First-principles data

tetragonal Pd2AuGa (No. 123); r2SCAN; optical dielectric constant (real part, 633 nm): -7.2; absorptive part ε_2 of the complex permittivity for 633 nm light: 12
C49-TiSi2(021) contact to Si(110) with interstitial chlorine at the interface, 2D concentration of 1.19×10¹⁴ atoms per cm²; r2SCAN (remark: another sort of site lies lower; an idealized interface; this method failed its lab check); barrier height for electrons (Φ_B,n): 0.29 eV; barrier height for hole injection from the contact: 0.49 eV
triclinic AuN2Te (No. 2); HSE06+SOC; thermopower S (undoped, best-conducting direction, 600 K): -311 uV/K; thermopower S (undoped, best-conducting direction, 900 K): -254 uV/K; Seebeck coeff. (intrinsic, 2nd most conductive direction, 600 K): 550 uV/K; Seebeck coeff. (intrinsic, 2nd most conductive direction, 900 K): 414 uV/K
tetragonal Sc2CoGaC (No. 123); r2SCAN; density of electronic states at ε_F: 0.49 per eV per atom
monoclinic Rb2La2PuO6 (No. 12); r2SCAN; local magnetic moment on Pu: 3.54 μ_B
tetragonal ScHf2Pt9 (No. 123); r2SCAN; L*: 79; colour parameter a*: 5; b*: -3; CIELAB chroma C*: 6
tetragonal ScCr4C4 (No. 87), +1% uniaxial deformation along [110], cell otherwise fixed; r2SCAN; average nearest-neighbor distance ⟨d_NN⟩: 1.964 angstrom; minimum first-shell distance around C: 1.892 angstrom; distance from C to its farthest first-shell neighbor: 1.955 angstrom
monoclinic HfTa2Pt2S10 (No. 12), -1.5% equibiaxial strain in (100); r²SCAN+D3(BJ); lowest q = 0 optical phonon frequency ν_opt (minus sign if imaginary): 48.45 cm^-1
3R-NbSe2 (R3m), -1% biaxial strain in the (0001) plane; r²SCAN+D3(BJ); mean density of states in a window of roughly ±0.2 eV centred on E_F: 0.881 states/eV per atom; average v_F: 2.434 10⁵ m/s; strain energy E_s: 2.714 meV/atom; direction-averaged in-plane stress σ_ip (positive for tension): -2.097 GPa
monoclinic ZrO2 (No. 14), N_O–Ge_Zr pair; HSE06; (4+/3+) charge transition level above the VBM: 1.06 eV; (4+/3+) charge transition level below the CBM: 4.15 eV; (3+/+) charge transition level above the VBM: 2.11 eV; (3+/+) charge transition level below the CBM: 3.10 eV; (+/−) charge transition level above the VBM: 2.19 eV; (+/−) charge transition level below the CBM: 3.02 eV
orthorhombic Ca2Pd2Zn (No. 71); r2SCAN; mean atomic volume: 21 Å³ per atom
monoclinic Ru2Ir3 (No. 15), Ir-193 Mossbauer data; r2SCAN; site-averaged isomer shift δ_IS (rel. to Ir metal): 0.50 mm/s
face-centered tetragonal In, ε_[001] = -1%, uniaxial; r2SCAN; mean atomic volume: 26 Å³ per atom [experiment: unstrained In (I4/mmm): volume = 26.14 Å³/atom (diffraction)]
tetragonal LaYSi (No. 129); r2SCAN; reflectivity at 450 nm: 43 %; reflectivity at 550 nm: 51 %; reflectivity at 633 nm: 48 %; reflectivity at 650 nm: 47 %
tetragonal Ca6Al2N (No. 139); r2SCAN; interband part of Im ε(ω) at a photon energy of 0.5 eV: 8.6; interband part of Im ε(ω) at a photon energy of 0.75 eV: 3.2; interband part of Im ε(ω) at a photon energy of 1 eV: 2.1; interband part of Im ε(ω) at a photon energy of 1.25 eV: 4.4; interband part of Im ε(ω) at a photon energy of 1.5 eV: 9.3; interband part of Im ε(ω) at a photon energy of 2 eV: 17
tetragonal ErAgTe2 (No. 113); Boltzmann equation in r²SCAN+rVV10; ratio of coherence conductivity κ_c to total lattice thermal conductivity κ_L at 300 K (BTE with the r2SCAN functional): 12.25 %; ratio of κ_L in the most conductive direction to that in the least conductive at 300 K (Boltzmann transport, r²SCAN): 1.05; lowest principal lattice thermal conductivity at 300 K from the phonon Boltzmann equation with r2SCAN force constants: 1.20 W/(m K); mean fractional phonon linewidth at T = 300 K from r²SCAN Boltzmann transport calculations: 4.81 %; average lattice thermal conductivity at 300 K (r2SCAN+rVV10): 1.24 W/(m K)
monoclinic RbVF4·2H2O (No. 15); r²SCAN+U; electron effective mass m_n* (density of states): 34 m_e; effective conduction band density of states (300 K): 4.9e+21 per cm³; energy difference from the first conduction band to the next with the same spin: 0.00 eV; energy offset to the CBM of the other spin channel: 1.25 eV; m_h* (DOS): 24 m_e; effective density of states in the valence band at 300 K: 3e+21 per cm³
tetragonal MgRu2Ga2 (No. 127); r2SCAN; interband part of Im ε(ω) at a photon energy of 3 eV: 7.4; interband part of Im ε(ω) at a photon energy of 5 eV: 6.6
orthorhombic RbSr2SbO5 (No. 71); r2SCAN; electron effective mass along [100]: 0.39 m_e; m_e*[001]: 0.40 m_e; b-axis electron effective mass: 0.60 m_e
orthorhombic YMg7Ni5 (No. 44); r2SCAN; C_abs/V of a small sphere in water (400–700 nm): 18 μm²/μm³; C_abs/V of a small sphere in water (700–1350 nm): 5.0 μm²/μm³
orthorhombic BaIrAl4 (No. 51); r2SCAN; reflectivity at 450 nm: 47 %; reflectivity at 550 nm: 49 %; reflectivity at 633 nm: 48 %; reflectivity at 650 nm: 48 %
monoclinic ZrF4 (No. 14), n-type conduction; r²SCAN+SOC; thermopower at 600 K for a doping level of 1e+18 cm⁻³: -726 uV/K; thermopower at 600 K for a doping level of 1e+19 cm⁻³: -528 uV/K; thermopower at 600 K for a doping level of 1e+20 cm⁻³: -332 uV/K; thermopower at 600 K for a doping level of 1e+21 cm⁻³: -149 uV/K
AgAu5Sn2 (I4/mmm); HSE06; ΔH_f: 0.0 eV/atom
P63/mmc Zr2InN (0001) on top of I-42d SiO2 (101); r²SCAN+rVV10 with HSE06 band edges (remark: this method failed a lab check: a barrier's change between two metals on one substrate); electron Schottky barrier: 2.71 eV; hole Schottky barrier: 5.12 eV